DFT (r2SCAN) gives the (120) facet of La$_{3}$ZnN in Pnma a surface formation energy of 0.91 J/m2.
DFT (r2SCAN) predicts that ordered GaP$_{0.6}$As$_{0.4}$ in R3m (on the lattice of In5P3As2) has an avg. NN distance r$_{NN}$ of 2.563 Å and an avg. NN distance at the Ga site (4 neighbors) of 2.593 Å.
hybrid DFT (HSE06) predicts that Zn2AsBr in P-4m2 (on the lattice of Zn2PBr) has a calculated lowest direct band-gap energy E$_{dir}$ of 2.155 eV.
r2SCAN+rVV10 predicts that Ca7Bi3N2 in I4/mmm (remark: metallic, and in good metals electrons carry most of the heat) has a ratio of bulk to shear moduli (K/G) of 1.67, a longitudinal speed of sound of 4.29 km s⁻¹, a shear wave velocity of 2.48 km s⁻¹, a Debye sound velocity v$_{D}$ of 2.75 km s⁻¹, a Debye temperature (Θ$_{D}$) of 279 K and an amorphous limit of the lattice thermal conductivity of 0.60 W/mK.
GW (G0W0 from HSE06) gives Li2H6PtO6 in P-3 (-0.75% biaxial strain in the (0001) plane) a calculated VBM–CBM gap of 6.12 eV.
DFT (LDA) gives PtAu$_{4}$In in P-6m2 a mean density of states in a window of roughly ±0.2 eV centred on E$_{F}$ of 0.388 states/eV per atom.
r2SCAN+rVV10 with HSE06 band edges predicts that hexagonal ZnS(0001)A [4H polytype] covered by ε-GaSe(0001) has a valence band offset ΔE$_{v}$ (positive if lower in ZnS) of 1.48 eV and a conduction band offset ΔE$_{c}$ (positive if lower in ZnS) of -0.181 eV.
DFT (r2SCAN) gives SrMgP$_{2}$O$_{7}$ in P2$_{1}$/c a high-frequency edge of the phonon DOS of 1213 cm⁻¹, a maximum longitudinal phonon frequency at the Gamma point of 1213 cm⁻¹, a mean vibrational frequency of 490 cm⁻¹, an equivalent Debye temperature for the first phonon frequency moment of 939 K, a largest frequency gap in the phonon band structure of 177 cm⁻¹ and a vibrational energy at 0 K of 91.1 meV atom⁻¹.
DFT (r2SCAN) gives C15 LaNi2 in Fd-3m a per-axis rms displacement of La atoms from equilibrium at 0 K of 0.043 Å and a per-axis rms displacement of Ni atoms from equilibrium at 0 K of 0.046 Å.
a dielectric-dependent hybrid + spin-orbit coupling gives the Ba$_{x}$Sr$_{1-x}$ZrO$_{3}$ (x = 0.5)/YLuO$_{3}$ heterojunction grown on YLuO$_{3}$(001) a valence band offset ΔE$_{v}$ (positive if lower in YLuO$_{3}$) of -0.958 eV, a calculated band gap of Ba$_{0.5}$Sr$_{0.5}$ZrO$_{3}$ of 5.574 eV and a calculated band gap of YLuO$_{3}$ of 6.357 eV.
DFT (LDA) gives rock-salt CaO (+1.5% uniaxial strain along [110]) an E$_{strained}$ − E$_{unstrained}$ of 1.794 meV atom⁻¹ and a tension-positive uniaxial stress of 3.066 GPa.
Experiment gives ZrO2 (monoclinic, P21/c) a smallest direct gap of 5.3 eV (electron energy loss spectroscopy). ωB97X gives ZrO2 in Pca21 a calculated lowest direct band-gap energy E$_{dir}$ of 10.90 eV.
r2SCAN+U gives TlCoFeF$_{6}$ in P-1 an a-axis hole effective mass of 4.6 m0.
As measured, Na2TeO3 (P21/c) has a formation enthalpy of -1003 kJ/mol. hybrid DFT (HSE06) predicts that Na$_{2}$TeO$_{3}$ in P2$_{1}$/c has a formation energy per atom of -1.49 eV per atom.
DFT (r2SCAN) predicts that TiTa$_{6}$Mo$_{5}$ in Cmmm has a formation energy per atom of -0.15 eV per atom.
DFT (r2SCAN) gives the (01-5) surface of Cu4In3AlSe8 in P1 (ending in Cu4In3AlSe6 over 2 Se, from the bulk band edges) a surface ionization energy of 5.07 eV.
DFT (r2SCAN) gives Sc6As2Te3Se in C2/m a mean density of states in a window of roughly ±0.4 eV centred on E$_{F}$ of 0.503 states/eV per atom.
r2SCAN with HSE06 band edges predicts that Sb$_\text{Ga}$ in ordered GaSb$_{0.5}$P$_{0.5}$ in I-42d (in the growth that favours it most) (remark: further charges may be stable) has a ΔH$_{f}$ (E$_{F}$ = E$_{VBM}$ + E$_{g}$/2) of 2.00 eV.
r2SCAN with HSE06 band edges gives O$_\text{Sb}$ in orthorhombic ZnSb (in the growth that favours it most) a ΔH$_{f}$ (E$_{F}$ = E$_{VBM}$ + E$_{g}$/2) of 1.49 eV.
DFT (r2SCAN) gives the (11-20) facet of Mg$_{3}$Rh$_{4}$Sb in R-3m (top layer Mg$_{3}$Rh$_{4}$Sb, then Mg$_{3}$Rh$_{4}$Sb) a perpendicular relaxation of the outermost magnesium atoms away from the slab's central plane of 0.10 Å, a perpendicular relaxation of the outermost rhodium atoms away from the slab's central plane of -0.14 Å and a perpendicular relaxation of the outermost antimony atoms away from the slab's central plane of 0.10 Å.
TASK predicts that GdSBr in P4/nmm has a total magnetic moment per atom of 2.33 μ_B/atom.
r2SCAN + spin-orbit coupling predicts that mobile electrons in BaCuGaF$_{6}$ in C2 has a 600 K Seebeck coefficient when doped to 1e+18 carriers per cubic centimeter of -530 μV K⁻¹, a 600 K Seebeck coefficient when doped to 1e+19 carriers per cubic centimeter of -334 μV K⁻¹ and a 600 K Seebeck coefficient when doped to 1e+20 carriers per cubic centimeter of -152 μV K⁻¹.
HSE06 + spin-orbit coupling predicts that holes in Hf3O3N2 in Cm has a 600 K Seebeck coefficient when doped to 1e+18 carriers per cubic centimeter of 742 μV K⁻¹, a 600 K Seebeck coefficient when doped to 1e+19 carriers per cubic centimeter of 544 μV K⁻¹, a 600 K Seebeck coefficient when doped to 1e+20 carriers per cubic centimeter of 347 μV K⁻¹ and a 600 K Seebeck coefficient when doped to 1e+21 carriers per cubic centimeter of 162 μV K⁻¹.
DFT (r2SCAN) gives V$_{10}$Ge$_{6}$B in P-31m a V$_{zz}$ at the Ge nucleus of -8.92 ×10²¹ V/m², a η$_{Q}$(Ge) of 0.95, a Ge quadrupolar coupling constant C$_{Q}$ (absolute value) of 42.3 MHz, a position of the highest-frequency peak in the germanium NQR spectrum of 6.50 MHz, a V$_{zz}$ at the B nucleus of -0.35 ×10²¹ V/m² and a η$_{Q}$(B) of 0.00.
DFT (r2SCAN) predicts that Sc$_{2}$AgAl$_{2}$ in P4/mbm has an abs. cross section per particle volume (small sphere in water, 400–700 nm) of 20 μm²/μm³ and an abs. cross section per particle volume (small sphere in water, 700–1350 nm) of 7.7 μm²/μm³.
vdW-DF predicts that MgTe in R-3m (-2% uniaxial strain along [11-20]) has a lowest optical phonon frequency at Γ (imaginary shown as negative) of 60.80 cm⁻¹.
SOGGA predicts that NbGe$_{2}$ in Fddd has a volume per atom of 15.8 Å³ per atom.
hybrid DFT (HSE06) predicts that CaInAlSe$_{4}$ in I-4 (+2% biaxial strain in the (100) plane, other dimensions held) has a m$_{e}$* of 0.30 m0.
r2SCAN+U predicts that KMnGa$_{2}$(PO$_{4}$)$_{3}$·2H$_{2}$O in C2/c has a T$_{CW}$ of -0.15 K.
DFT (r2SCAN) gives Sc$_{5}$IrPt$_{4}$ in P4/mmm a L* (CIELAB colour) of 79, a CIE 1976 a* coordinate of -2, a color parameter b* of 42 and a colour coordinate C* (CIELAB) of 42.
r2SCAN with HSE06's shift predicts that As$_{50}$Se$_{34}$Te$_{16}$ glass (remark: a learned potential made the glass; this method failed a lab check: Tauc gap, between like materials) has a calculated Tauc gap energy E$_{T}$ of 1.151 eV.
phonons alone in PBEsol, with the spins held in order, at 300 K predicts that Fe$_{3}$GaSn$_{2}$ in P6/mmm has an electron mean free path due to electron-phonon scattering at room temperature of 12.8 nm and a phonon contribution to the electrical resistivity at room temperature of 23.66 micro-ohm cm.